DFT results

[DFT-r2SCAN] ILa₂O₈Tl [C2/m, monoclinic]: ⟨q_Bader⟩(Tl) = 1.54 e, ⟨q_Bader⟩(La) = 2.24 e, ⟨q_Bader⟩(I) = 3.65 e, ⟨q_Bader⟩(O) = -1.21 e
[DFT-r2SCAN] PdRh₅ [P4/mmm, tetragonal]: Fermi-level DOS projected onto Rh 4d orbitals (per eV per Rh atom) = 1.46, Fermi-level DOS projected onto Pd 4d orbitals (per eV per Pd atom) = 1.22
[r²SCAN+rVV10] ClCuH₃N [I2₁3, cubic]: nearest-neighbour bond length d(N–H) = 1.02 Å, nearest-neighbour bond length d(Cu–N) = 1.88 Å, nearest-neighbour bond length d(Cu–Cl) = 2.10 Å
[DFT-PBEsol] BaGe₂Si₂ [P3̄m1, trigonal]: intrinsic resistivity at 300 K = 19.4 μΩ cm
[r²SCAN+U] CaNi3(CO3)4 [R32]: magnetisation μ0M = 0.12 T
[DFT-r2SCAN] Ag₂O₇Ru₂ [Fd3̄m, cubic], neutral vacant O site (Va_O): ΔM_tot per vacancy = 0.64 Bohr magnetons
[HSE06+SOC] Ca6Te5Se [C2/m], holes: highest power factor normalised by the relaxation time at room temperature = 5.0 ×10¹⁰ W/(m K² s), highest power factor normalised by the relaxation time at 600 K = 14 ×10¹⁰ W/(m K² s), highest power factor normalised by the relaxation time at 900 K = 23 ×10¹⁰ W/(m K² s)
[DFT-r2SCAN] Br₂Zn [I4̄2d, tetragonal]: volume per atom = 30.2 A^3/atom [observed: Br2Zn (I41/acd): volume 29.42 Å³/atom (diffraction)]